formula; space group; system; functional; remark; result; observed
ScVGe; P4/nmm; -; r2SCAN meta-GGA; -; cell volume per atom 17 A^3/atom; -
Dy2Au2In; P4/mbm; -; r2SCAN meta-GGA; -; "elastic stiffness C11 130 GPa; elastic stiffness C12 75.9 GPa; elastic stiffness C13 75.1 GPa; elastic stiffness C33 116 GPa; elastic stiffness C44 46.3 GPa; elastic stiffness C66 40.6 GPa"; -
WSiO₅; C2/c; -; r2SCAN meta-GGA; -; "electron DOS effective mass 2.6 m_0; conduction band effective density of states N_c at 300 K 1.1e+20 cm⁻³; spacing of the two lowest CBs 0.24 eV; hole mass 3.0 m_0; m*_DOS,h 5.9 m_0; effective DOS N_v (T = 300 K) 3.6e+20 cm⁻³"; -
ZrTi₄; I4/m; -; r2SCAN meta-GGA; -; "mean Zr Bader volume 22.9 Å³; mean Ti Bader volume 17.2 Å³"; -
SrTe₂F₁₀; C2/c; -; r2SCAN+rVV10; -; "vibrational contribution to the free energy at 50 K 48 meV per atom; vibrational contribution to the free energy at 100 K 45 meV per atom; vibrational contribution to the free energy at 200 K 30 meV per atom; vibrational contribution to the free energy at 298 K 6 meV per atom; vibrational contribution to the free energy at 600 K -107 meV per atom; vibrational contribution to the free energy at 1000 K -315 meV per atom"; -
Zr₂Ru₅SiB₂; P4/mbm; -; r2SCAN meta-GGA; -; "interband imaginary permittivity ε″ at 3 eV 21; interband imaginary permittivity ε″ at 5 eV 13"; -
CaF2; Pnma; (011) surface, ending in F over F and Ca, from the bulk band edges; r2SCAN meta-GGA; -; surface EA 0.0 eV; -
FrLi₂Bi; Pmmn; -; r2SCAN+rVV10; -; "smallest lithium–lithium separation d_min 2.85 Å; distance between the nearest lithium and bismuth atoms 2.87 Å; distance between the nearest francium and lithium atoms 3.74 Å"; -
Fd-3m ScNi2(111) on P63/mmc Ru(0001), fit 3; -; -; r2SCAN+rVV10; -; "interface separation energy 4.48 J m-2; closest atomic contact across the interface 2.36 Å; contact potential difference Φ(ScNi₂) − Φ(Ru) -0.381 eV"; -
Sr₂Rh₃IrAs₄; P4̄m2; -; r2SCAN meta-GGA; -; bulk modulus B_0 121 GPa; -
Nb₅Ge₃; I4/mcm; Y at infinite dilution; r2SCAN meta-GGA; it replaces Nb; "solution energy at the solubility limit 1.48 eV; misfit volume ΔV 9.4 Å³ per solute atom"; -
Zn₂InPS₂; Pca2₁; -; HSE06 hybrid DFT; -; calculated bandgap 2.5 eV; -
TiSb; P213; -; r2SCAN meta-GGA; -; "absorption cross section per unit volume of a small sphere in water from 400 to 700 nm 12 μm²/μm³; absorption cross section per unit volume of a small sphere in water from 700 to 1350 nm 5.0 μm²/μm³"; -
BaCuN; P4₂/mmc; -; r2SCAN meta-GGA; -; "mean net atomic charge of Ba from Bader analysis 1.30 e; mean net atomic charge of Cu from Bader analysis 0.25 e; mean net atomic charge of N from Bader analysis -1.55 e"; -
LaIrF₆; P3̄1c; -; r2SCAN meta-GGA; -; "distance between the nearest iridium and fluorine atoms 2.01 Å; distance between the nearest lanthanum and fluorine atoms 2.35 Å"; -
ScZrBi (001) surface; P4/nmm; 7.9 Å film; DFT (PBEsol); -; density of states N(E) averaged over approximately E_F ± 0.2 eV 0.859 states/eV per atom; -
CoPt₂Sn₄; R3̄m; -; r2SCAN meta-GGA; -; "electron occupation of the 3d subshell per cobalt atom 7.8; band center ε_3d − E_F of occupied Co states -2.13 eV; electron occupation of the 5d subshell per platinum atom 9.0; band center ε_5d − E_F of occupied Pt states -4.05 eV; electron occupation of the 5s subshell per tin atom 1.5; band center ε_5s − E_F of occupied Sn states -7.60 eV"; -
La₂NiIr₃Ge₄; P4̄m2; -; r2SCAN meta-GGA; -; magnetization M 0.0 Bohr magnetons per atom; -
AuSbTe₂; Cmmm; Bi_Te center, 1 in 16; r2SCAN meta-GGA; -; density of states N(E) averaged over approximately E_F ± 0.4 eV 0.454 states/eV per atom; -
Ag2S2O7; P-1; electrons; HSE06 + SOC; -; "Seebeck coefficient S at T = 300 K and doping concentration 1e+18 cm⁻³ -406 μV/K; Seebeck coefficient S at T = 300 K and doping concentration 1e+19 cm⁻³ -215 μV/K; Seebeck coefficient S at T = 300 K and doping concentration 1e+20 cm⁻³ -70 μV/K"; -
Gd7YO12; I212121; at 600 K; r2SCAN meta-GGA; -; "κ_L along a in a single 100 nm grain 3.0 W/mK; intragrain lattice thermal conductivity along b for a grain size of 100 nm 3.0 W/mK; intragranular κ_lat along the c axis (grain size 100 nm) 2.9 W/mK"; -
AgZnAlF6; P-31c; Pm on Ag's site; r2SCAN with HSE06 band edges; further charges may be stable; E_ZPL (hole capture, initial charge +1) 3.87 eV; -
Mg₃GaSn₂; Cmmm; -; r2SCAN meta-GGA; -; calculated bandgap 0.0 eV; -
Cu₃SbS₄; Amm2; Imm2 order; r2SCAN meta-GGA; doubtful: a label or description may not fit the structure that was computed; "density of states N(E) averaged over approximately E_F ± 0.4 eV 0.502 states/eV per atom; energy relative to the P4̄3m ordering 56.91 meV per atom"; -
C15 ZrMo2; Fd-3m; -; EAM (force field); -; "polycrystalline longitudinal sound velocity 6.329 km/s; polycrystalline transverse sound velocity 3.218 km/s; Debye temperature Θ_D from the average sound velocity 409.1 K"; longitudinal speed of sound = 5733 m/s, or 5.733 km/s (C15 Laves, polycrystal, 0.7% porosity, sample contains 5% Mo, pulse-echo ultrasound), transverse speed of sound = 2.76 km/s (on a polycrystal)
BaTeSe3; Pnma; -; r2SCAN+rVV10; -; "m*_h,∥c 0.58 m_0; effective mass of holes in the b direction 0.98 m_0; hole effective mass along a 2.4 m_0"; -
Ba₂AgIn₃Al₄; P4̄m2; -; r2SCAN meta-GGA; -; "interband imaginary permittivity ε″ at 0.5 eV 50; interband imaginary permittivity ε″ at 0.75 eV 30; interband imaginary permittivity ε″ at 1 eV 24; interband imaginary permittivity ε″ at 1.25 eV 18; interband imaginary permittivity ε″ at 1.5 eV 20; interband imaginary permittivity ε″ at 2 eV 29"; -
SiAs₂O₇; P6₃/m; -; DD-RSH-CAM; -; calculated lowest direct bandgap 7.727 eV; -
Ba₂Ge₅Si₃O₁₈; P6̄; electron carriers; HSE06 + SOC; -; "Seebeck coefficient S at T = 900 K and doping concentration 1e+18 cm⁻³ -542 μV/K; Seebeck coefficient S at T = 900 K and doping concentration 1e+19 cm⁻³ -346 μV/K; Seebeck coefficient S at T = 900 K and doping concentration 1e+20 cm⁻³ -162 μV/K"; -
Sb3SBr7; Cm; -; r2SCAN+rVV10 shifted to the HSE06 gap; -; "refractive index extrapolated to infinite wavelength 2.43; ion-clamped dielectric constant 5.90; n at 589 nm 2.64; long-wavelength Δn 0.193; birefringence Δn at 589 nm 0.252; direct absorption edge (α = 1 μm⁻¹) 2.84 eV"; -
Ba0.5Pb0.5HfO3/LaInO3 on Ba0.5Pb0.5HfO3(001); -; -; a dielectric-dependent hybrid + SOC; -; "VBO (Ba₀.₅Pb₀.₅HfO₃ relative to LaInO₃) 0.314 eV; calculated bandgap of Ba₀.₅Pb₀.₅HfO₃ 4.485 eV; calculated bandgap of LaInO₃ 4.757 eV"; -
Mn₃SiO₄F₂ (010) surface; Pnma; Mn termination above F, from the bulk band edges; r2SCAN+U; -; surface ionization potential (IP) 5.2 eV; -